Ba3Sn2O7 [Cmmm], -1% biaxial strain in the (001) plane / HSE / theoretical smallest direct gap: 3.660 eV
hexagonal Rb1 S4 Sc2 Tl1 [P-6m2] / MS2 / theoretical smallest direct gap: 2.546 eV
tetragonal Al1 As2 Ga2 P1 [I-4m2], uniaxially strained by +1% along [100] / DFT-LDA / theoretical smallest direct gap: 1.228 eV
C [Fd-3m], (111) surface, 8.2 Å film, hydrogen-capped / r²SCAN / theoretical smallest direct gap: 3.245 eV [measured: bulk C (diamond, Fd-3m): smallest direct gap = 7.3 eV (Γ25'v to Γ15c)]
tetragonal Hg1 Te2 Zn1 [P-4m2], (001) plane strained biaxially by -1.5% / evGW@r2SCAN / theoretical smallest direct gap: 0.960 eV
monoclinic Pb2 Se3 [C2/c] / optB88-vdW / theoretical smallest direct gap: 0.469 eV
rhombohedral Hg2 Mg2 S3 Se1 [R3m] / HSE / theoretical smallest direct gap: 1.151 eV
AgLi2IrH6 [P-3m1], -1% biaxial strain in the (0001) plane / HSE / theoretical smallest direct gap: 3.784 eV
Na2LiTlI4 [Cmmm], +1% biaxial strain in the (010) plane, other dimensions held / RS-DDH / theoretical smallest direct gap: 4.822 eV
SrV2O6 [C2/m] / vdW-DF3-opt2 (remark: doubtful: it relaxed to a cell whose proportions differ from the given one's by over 8%) / theoretical smallest direct gap: 2.836 eV
orthorhombic Mg1 O2 Pb1 [Pnma], pressurized to 8 GPa / HSE / theoretical smallest direct gap: 2.854 eV
VPO5 [P4/nmm] / TASK / theoretical smallest direct gap: 2.353 eV
rhombohedral H4 Hf4 I4 Se1 Te3 [R3m] / SCAN+rVV10 / theoretical smallest direct gap: 2.158 eV
C3Si [Pmma], +1.5% biaxial strain in the (001) plane / HSE / theoretical smallest direct gap: 1.702 eV / energy relative to the unstrained cell: 7.050 meV/atom / mean in-plane stress, positive in tension: 9.426 GPa
rock-salt silver chloride [Fm-3m], uniaxially strained by -0.8% along [111] / RS-DDH / theoretical smallest direct gap: 5.011 eV [measured: unstrained AgCl (Fm-3m): smallest direct gap = 5.15 eV]
hexagonal Ba3 C3 N3 Rh1 [P63/m], under uniaxial strain of +1.6% in the [11-20] direction, other dimensions fixed / HSE / theoretical smallest direct gap: 1.510 eV
Na2ZnSnCl6 [R3] / HSE / theoretical smallest direct gap: 4.081 eV / hole mass (harmonic mean over directions): 1.754 m_e
tetragonal Be1 Cd1 Mg1 S4 Sn1 [I-4] / HSE / theoretical smallest direct gap: 2.192 eV / hole mass (harmonic mean over directions): 0.446 m_e
orthorhombic yttrium tantalate [Cmc21], using the LaTaO4 cell parameters / HSE / theoretical smallest direct gap: 5.298 eV [measured: unstrained YTaO4 (C2/c): band gap = 5.0 eV (transmittance)]
Pb2Sb2O7 [Imma] / evGW0@r2SCAN / theoretical smallest direct gap: 3.439 eV
monoclinic Cd1 Cu2 S2 Se2 Sn1 [C2], (001) plane strained biaxially by -0.75% / r²SCAN (remark: doubtful: the gap is so narrow that the bands may be crossed or inverted) / theoretical smallest direct gap: 0.140 eV
hexagonal Be1 Cs1 Sb1 [P-6m2] / LDA (VWN) (remark: doubtful: the result may owe much to the strain of another method's geometry) / theoretical smallest direct gap: 0.579 eV
monoclinic Al1 Cd1 N3 Si1 [P21], (100) plane strained biaxially by +3% / HSE / theoretical smallest direct gap: 3.802 eV / energy relative to the unstrained cell: 24.29 meV/atom / mean in-plane stress, positive in tension: 11.25 GPa
HgSb2SeSCl2 [Cm] / r2SCANh / theoretical smallest direct gap: 1.405 eV / median energy of the optical transitions: 4.154 eV
tetragonal B1 Li1 Se2 [I-42d] / HSE / theoretical smallest direct gap: 2.812 eV
monoclinic C31H19N3 [Cc], pressurized to 4.5 GPa / RS-DDH / theoretical smallest direct gap: 3.560 eV
GaSbSe [Cm] / SCAN0 / theoretical smallest direct gap: 2.812 eV
rock-salt ZnS [Fm-3m] / HISS / theoretical smallest direct gap: 3.980 eV [measured: ZnS (sphalerite, F-43m): band gap = 3.6 eV]
TiPtS2Se2 [P3m1], -2% uniaxial strain along [1-100] / HSE06+D3(BJ) / theoretical smallest direct gap: 0.498 eV / energy relative to the unstrained cell: 3.376 meV/atom / uniaxial stress, positive in tension: -2.797 GPa
trigonal As2 Ca2 Sr1 [P-3m1] / HSE / theoretical smallest direct gap: 2.400 eV
rhombohedral Cl1 F1 Rb2 [R-3m] / PBEsol+D3 / theoretical smallest direct gap: 4.841 eV
CrO2Cl2 [P21], at 0.5 GPa / DFT-LDA / theoretical smallest direct gap: 2.366 eV